Within r2SCAN meta-GGA, Mn2Ti3N5 (Immm) is found to have a volume per atom of 9.4 Å3/atom. BaAg₂TiF₈ (P2/m, No. 10) (P = 2 GPa) was studied in SevenNet-l3i5 (machine-learned potential), where its volume per atom equals 15.9 Å3/atom. BeZnPb2P2As2 (P1) was studied in PET-OMat-S (machine-learned potential), where its volume per atom equals 24.2 Å3/atom. Hg3ZnS2Se2 (P3m1) (-0.5% uniaxial strain along [1-100]) was studied in DFT-LDA, where its volume per atom equals 24.8 Å3/atom. Mg₂PN₃ (Cmc2₁, No. 36) was studied in DFT-LDA, where its volume per atom equals 10.7 Å3/atom. Experimentally, Mg2PN3 (Cmc21) has a volume of 10.87 Å³/atom (diffraction). Ti₃Co₂Cu (P4/mmm, No. 123) was studied in optPBE-vdW (remark: doubtful), where its volume per atom equals 13.7 Å3/atom. GaAt₃ (C2/m, No. 12) was studied in DFT-LDA, where its volume per atom equals 37.4 Å3/atom. Within r2SCAN meta-GGA, GeSi₈As₇ (P2/m, No. 10) is found to have a volume per atom of 24.4 Å3/atom. Within r²SCAN+U, CaMo₂O₂(PO₄)₂ (C2/c, No. 15) is found to have a volume per atom of 12.0 Å3/atom. Within r2SCAN meta-GGA, Zr₃N₂ (R3̄m, No. 166) (uniaxial strain ε = -2.4% along [11̄00]) is found to have a volume per atom of 14.4 Å3/atom. Within DFT (PBEsol), InGaAl₃N₅ (Imm2, No. 44) is found to have a volume per atom of 11.5 Å3/atom. Within r²SCAN+rVV10, WPt₂S₆ (C2/m, No. 12) is found to have a volume per atom of 19.8 Å3/atom.